1. CsCl-type CaTl: r2SCAN+rVV10 mean atomic volume 28.1 Å^3/atom; vs experiment: volume = 28.47 Å³/atom (diffraction)
2. Ga₂AlP₃ in I4̄m2: PBEsol θ_D from the mean sound velocity 458.0 K